At the r2SCAN+D3 level, BaOsN in P4/mmm (remark: the magnetic order is undecided) shows a maximum local magnetic moment of 0.26 μ_B, a magnetic polarization J of 0.00 T, a magnitude of the spin polarisation P at the Fermi energy of 0.0 % and an energy of the lowest non-ferromagnetic order relative to the ferromagnetic state of -2 meV per magnetic atom.

At the r2SCAN+U level, brownmillerite-type Sr2MnGaO5 shows a maximum local magnetic moment of 3.26 μ_B, a magnetic polarization J of 0.00 T and an energy of the lowest non-ferromagnetic order relative to the ferromagnetic state of -26 meV per magnetic atom. In the lab, it shows an ordered moment of 3.16 μB (for Mn, neutron powder diffraction).